Q: What does DFT-PBEsol give for NaLi$_2$CrF$_6$ (space group R-3) (remark: doubtful)?
A: The effective mass of electrons is 7.70 m_0.

Q: What does DFT-r2SCAN give for Y$_5$Si$_3$H (space group P6$_3$/mcm)?
A: The calculated density is 4.52 g cm⁻³, the energy above the convex hull of competing phases is 6 meV per atom, the cohesive energy per atom is 4.90 eV atom⁻¹ and the density of states at the Fermi level is 0.47 per eV per atom.

Task: estimate the DFT-r2SCAN result for Y$_6$C$_2$PSe$_3$ (space group C2/m).
Answer: Y 4d contribution to N(E$_F$) in states per eV per Y atom 0.29, C 2p contribution to N(E$_F$) in states per eV per C atom 0.047, P 3p contribution to N(E$_F$) in states per eV per P atom 0.048 and Se 4p contribution to N(E$_F$) in states per eV per Se atom 0.038

Task: estimate the DFT-HSE06 result for K2FeF5 (space group C2/m).
Answer: size of the largest magnetic moment inside any iron atomic sphere 4.07 μB and size of the largest magnetic moment inside any fluorine atomic sphere 0.12 μB
Experiment gives K2FeF5 (Pna21) an ordered moment of 3 μB (for Fe, neutron diffraction).

Task: estimate the DFT-r2SCAN result for ordered Ta$_{1.5}$Nb$_{1.5}$Ir (space group R32).
Answer: unscreened Drude plasma energy 3.89 eV, lowest bulk plasmon energy 16.83 eV, solar absorptivity of the opaque material 35 %, daylight transmittance of a 10 nm film 11 %, hyperbolic bandwidth 0.00 eV and interband ε$_2$ averaged over 800–2500 nm 56

Task: estimate the HSE06 + SOC result for electrons in Nb(S2)(P2S6) (space group Cmce).
Answer: thermopower at 300 K for a doping level of 1e+18 cm⁻³ -609 uV/K, thermopower at 300 K for a doping level of 1e+19 cm⁻³ -411 uV/K, thermopower at 300 K for a doping level of 1e+20 cm⁻³ -222 uV/K and thermopower at 300 K for a doping level of 1e+21 cm⁻³ -57 uV/K

Q: What does DFT-r2SCAN give for HfZr$_2$IrAu$_2$In$_3$ (space group Amm2)?
A: The nearest-neighbour Au–In distance is 2.71 Å, the nearest-neighbour Ir–In distance is 2.73 Å, the nearest-neighbour Hf–Ir distance is 2.79 Å and the nearest-neighbour Zr–Ir distance is 2.86 Å.

Q: What does DFT-r2SCAN give for Mn3Pt (space group P-4m2)?
A: The ε$_1$ at 633 nm is 4.7 and the imaginary permittivity ε″ at 633 nm is 18.

Q: What does DFT-r2SCAN give for HfFeGe (space group P-62m)?
A: The root-mean-square displacement of Hf along one axis at 298 K is 0.064 Å, the root-mean-square displacement of Fe along one axis at 298 K is 0.072 Å and the root-mean-square displacement of Ge along one axis at 298 K is 0.067 Å.

Q: What does DFT-r2SCAN give for Ca$_3$InTe$_4$ (space group Pm-3m)?
A: The mean atomic volume is 32.1 Å^3/atom.

Q: What does DFT-r2SCAN give for Zr$_8$Pd$_3$Cu (space group P4/mmm)?
A: The V$_{zz}$(Cu) is -4.80 ×10²¹ V/m², the (V$_{xx}$ − V$_{yy}$)/V$_{zz}$ at the Cu site is 0.00, the Cu quadrupolar coupling constant C$_Q$ (absolute value) is 25.6 MHz and the position of the highest-frequency peak in the copper NQR spectrum is 12.8 MHz.

Task: estimate the DFT-r2SCAN result for LiB$_3$O$_2$N$_2$ (space group P-4m2).
Answer: calculated density 3.19 g cm⁻³, energy above the convex hull of competing phases 118 meV per atom and cohesive energy per atom 6.28 eV atom⁻¹

Q: What does r2SCAN+rVV10 give for a Fe (111) (Im-3m)/CaF$_2$ (111) (Fm-3m) junction (remark: this method failed a lab check: work of separation)?
A: The ideal work of separation (W$_{sep}$) is 1.15 J/m2.

Task: estimate the DFT-r2SCAN result for HfFe4As2 (space group P42/mnm).
Answer: mean atomic volume 13.9 Å^3/atom

Q: What does DFT-r2SCAN give for VMoRhPt (space group Pmmm)?
A: The Pt 5d electron count per atom (filled states) is 8.8 and the Pt 5d-band center vs. E$_F$ (occupied states) is -4.44 eV.

Q: What does r2SCAN+U+rVV10 give for Ni(NO3)2·2H2O (space group P21/c)?
A: The bulk modulus is 33 GPa.

Task: estimate the r2SCAN+U result for Ba$_6$NpO$_8$ (space group Fm-3m).
Answer: energy above the hull (EAH) 19 meV per atom and calculated density 6.07 g cm⁻³

Task: estimate the DFT-r2SCAN result for YAl$_2$Si$_2$ (space group P-3m1).
Answer: calculated band-gap energy 0.00 eV
Measurements on it find a band gap of 0 eV (CaAl2Si2 type, a metal, no gap).

Q: What does r2SCAN+rVV10 give for the AuIn$_2$ (111)/1L GaSe contact?
A: The ideal work of separation (unrelaxed) is 0.295 J/m2, the interlayer distance is 3.11 Å, the work function Φ of the contact is 4.21 eV and the shift of the vacuum level caused by the 2D overlayer is -0.111 eV.

Q: What does r2SCAN+rVV10 with HSE06 band edges give for oxygen at the chlorine position in PrErH$_2$Cl$_4$ (space group P-6m2) (crystallographic position 2i, (x, y, z) = (2/3, 1/3, 0.14))?
A: The E$_{ZPL}$ (hole capture, initial charge -1) is 2.85 eV and the Franck–Condon relaxation energy on hole trapping by the -1 charge state is 2.44 eV.

Task: estimate the r2SCAN + SOC result for holes in AgInHfS4 (space group Imma) (remark: The undoped crystal's own electrons and holes change the coefficient by 10 μV/K or more up to 10¹⁸ per cm³ at 900 K, and the second set's often at heavier doping and lower temperature too. Those values hang on the gap, and on giving electrons and holes the same relaxation time. r2SCAN usually makes a gap too narrow. HSE06 gives these bands a gap of 1.55 eV).
Answer: peak τ-scaled power factor σS²/τ at 300 K 23 ×10¹⁰ W/(m K² s), peak τ-scaled power factor σS²/τ at 600 K 44 ×10¹⁰ W/(m K² s) and peak τ-scaled power factor σS²/τ at 900 K 56 ×10¹⁰ W/(m K² s)

Q: What does r2SCAN0 give for tantalum nickel sulfide (space group Cmcm)?
A: The calculated band-gap energy is 1.39 eV.
When it is measured, the band gap is 0.27 eV (orthorhombic layered Cmcm, single crystal, infrared spectroscopy).

Task: estimate the DFT-r2SCAN result for Ca$_2$PtSi$_3$ (space group Fmmm).
Answer: mean atomic volume 20.8 Å^3/atom

Task: estimate the DFT-HSE06 result for La2AgAlS5 (space group Cmc21).
Answer: calculated min. direct gap 2.26 eV and calculated band-gap energy (incl. SOC) 2.18 eV